Simulation summary

| Crystal | Symmetry | Functional | Remark | Result | experiment |
|---|---|---|---|---|---|
| Ru2TiGe | No. 123 | Boltzmann equation in r²SCAN+rVV10 | without scattering by electrons; metallic, and in good metals electrons carry most of the heat; the lattice part leaves out scattering by electrons, so may be too high | κ_L,max/κ_L,min at 300 K (r2SCAN, BTE) 1.38; lowest directional κ_L at 300 K (r2SCAN, phonon BTE) 13.96 W/mK; direction-averaged lattice thermal conductivity κ_L at 300 K from dispersion-corrected r2SCAN 17.5 W/mK | Ru2TiGe (Fm-3m): thermal conductivity 11.2 W/(m K) (polycrystal, 300 K, less the electrons' part, PPMS thermal transport) |
| GeSiTe3 | P-31m | Boltzmann equation in r²SCAN+rVV10 | without scattering by electrons; metallic, and in good metals electrons carry most of the heat; the lattice part leaves out scattering by electrons, so may be too high | κ_L,max/κ_L,min at 300 K (r2SCAN, BTE) 2.86; lowest directional κ_L at 300 K (r2SCAN, phonon BTE) 1.03 W/mK | - |